First-principles data

Formula & Symmetry & Case & Theory & Remark & Result & experiment \\
\hline
cubic PtZn3 & Pm-3m, cubic & neutral Zn-on-Pt antisite, 32-atom cell & HSE06 & - & average DOS within approximately ±0.4 eV of the Fermi level 0.251 states/eV per atom & - \\
Sc3CoAg2 & P4/mmm & - & LDA & - & net magnetic moment μ 0.00 μB per atom & - \\
monoclinic NTi4 & C2/m, monoclinic & - & r²SCAN & - & net magnetic moment μ 0.00 μB per atom & - \\
cubic O2W & Fm-3m, cubic & -1% biaxial strain in the (001) plane & PBEsol & - & volume per atom 9.7 A^3/atom & unstrained O2W (P21/c): volume = 11.09 Å³/atom (diffraction) \\
Co7Ir & Fm-3m & - & r²SCAN & - & volumetric mass density 10.92 g/cm³; atomisation energy per atom 4.99 eV/atom; density of states at the Fermi level 0.67 per eV per atom & - \\
orthorhombic LaSc4Te6 & Cmcm, orthorhombic & - & r²SCAN+rVV10 & - & number of electrons in occupied 5d states per La atom 1.9; number of electrons in occupied 4f states per La atom 0.2; E_F-referenced center of mass of the occupied La 4f partial DOS -2.43 eV; number of electrons in occupied 3d states per Sc atom 1.9; E_F-referenced center of mass of the occupied Sc 3d partial DOS -2.86 eV; number of electrons in occupied 5s states per Te atom 1.7 & - \\
tetragonal Co3Fe13 & P4/mmm, tetragonal & - & r²SCAN with spin–orbit coupling & - & spin-only magnetisation 2.50 T & - \\
SrCoN & I4/mmm & - & r²SCAN & - & volumetric mass density 4.92 g/cm³; formation energy ΔE_cp relative to the most competing phases 62 meV per atom; atomisation energy per atom 4.30 eV/atom & - \\
high-temperature O5V3 & C2/c, monoclinic & at 5 GPa & r²SCAN & - & volume per atom 9.9 A^3/atom & O5V3 (C2/c) at ambient pressure: volume = 10.17 Å³/atom (diffraction) \\
rhombohedral KSmTe2 & R-3m, rhombohedral & - & r²SCAN+rVV10 & without LO-TO splitting & highest-frequency Γ mode without LO–TO splitting 151 cm^-1 & - \\
monoclinic FeMnO3 & P2_1/m, monoclinic & at 8 GPa & r²SCAN & - & highest spin moment of any atom 3.743 μ_B & - \\
orthorhombic NaBr·H2O & Pmma, orthorhombic & - & r²SCAN & - & E_g (r2SCAN, no SOC) 4.96 eV & - \\
trigonal BrClH2O2Sr2 & P3m1, trigonal & - & r²SCAN & - & volume per atom 19.4 A^3/atom & - \\
InAlO2 & R-3m & - & r²SCAN with spin–orbit coupling & The undoped crystal's own electrons and holes change the coefficient by 10 μV/K or more up to 10¹⁸ per cm³ at 300 K, up to 10¹⁹ at 600 K and up to 10¹⁹ at 900 K, and the second set's often at heavier doping and lower temperature too. Those values hang on the gap, and on giving electrons and holes the same relaxation time. r2SCAN usually makes a gap too narrow. HSE06 gives these bands a gap of 0.38 eV & intrinsic carrier concentration at 300 K 2e+17 cm^-3; intrinsic carrier concentration at 600 K 4.7e+18 cm^-3; intrinsic carrier concentration at 900 K 1.7e+19 cm^-3 & - \\
monoclinic Ca2Fe7O11 & C2/m, monoclinic & - & r²SCAN+U & - & m_h* (∥ b) 1.7 m₀ & - \\
Pm-3m YZn(110) on I4/mcm TiSb2(110) & - & - & r²SCAN+rVV10 & - & work of interfacial separation 2.31 J/m^2; minimum distance across the interface d_min 2.58 angstrom; contact potential -1.02 eV & - \\